Compound & Space group & System & expt. & Method & V$_{PBEsol}$ [Å^3/atom] & PBEsol formation enthalpy ΔH$_{f}$ at 0 K [eV atom⁻¹] \\
\hline
rock-salt ScS & Fm-3m & compare: structure & volume 17.23 Å³/atom (diffraction), formation enthalpy -2.14 eV/atom (powder, 298 K, mass-loss Knudsen effusion) & DFT-PBEsol & 17.04 & -2.009 \\